Computed values

crystal	space group	case	lab value	method	volume per atom [Å³/atom]
Pb7SnSe8	Fm-3m, cubic	-1% isotropic strain within the (001) plane	-	DFT-PBEsol	27.6
ScNiBC	P4/nmm, tetragonal	-	-	DFT-r2SCAN	10.6
Hf2N2S	Immm, orthorhombic	ε_[010] = -3.6%, uniaxial	-	DFT-r2SCAN	16.2
Al2BiSe	R-3m, rhombohedral	-	-	DFT-r2SCAN	22.9
Ca2Y3TiO8	Cm	-	-	DFT-r2SCAN	13.2
C10H7BrClNO	P-1	-	volume 12.22 Å³/atom (291 K, diffraction)	r²SCAN+rVV10	11.3
LaIr2SnAs	P4/nmm, tetragonal	-	-	DFT-r2SCAN	20.5
CsLaTe2O8	P-3m1, trigonal	-	-	MACE-MPA-0 (machine-learned potential)	24.4
rock-salt LiCl	Fm-3m, cubic	-	volume 17.00 Å³/atom (diffraction)	PET-OMATPES (a learned potential that was trained on r²SCAN), at its own relaxed structure and not DFT's	16.5
TiCu8Zn2	C2/m	-	-	DFT-r2SCAN	12.2
Mg2ZnS3	Cmc21	-	-	DFT-r2SCAN	21.6
GaAsS3Se	P1, triclinic	-	-	DFT-PBEsol	24.0
Ca2SCl2	P-3m1	-	-	r²SCAN+rVV10	25.4
ordered RaSrSi0.5Ge0.5	P-4m2, tetragonal	-	-	DFT-r2SCAN	42.5
Sc5AgSe8	F-43m	-	-	DFT-r2SCAN	25.3
LaAlTeSe	Pm, monoclinic	ε_[010] = -0.75%, uniaxial	-	PET-MAD-S 1.6+D3(BJ) (machine-learned potential)	27.3
BiCu2InTe4	P1, triclinic	-	-	r²SCAN+rVV10	29.4
ordered CuAlTe1.5Se0.5	C2, monoclinic	-	-	r²SCAN+rVV10	25.5
Sr4Ni2O7	P2_1/c, monoclinic	-	-	r²SCAN+U	13.8
CaPdSe2O6	C2/c, monoclinic	-	-	SevenNet-l3i5 (machine-learned potential)	15.1
Ti6AuIn	Pm-3, cubic	pressure: 1.5 GPa	-	PET-OMat-S (machine-learned potential)	17.1
V5Cr4Ni	P4/mmm, tetragonal	-	-	DFT-r2SCAN	12.6
NaGaHfBr6	P-31c	-	-	r²SCAN+rVV10	31.3
MgGaCrO4	P4122	-	-	r²SCAN+U	10.4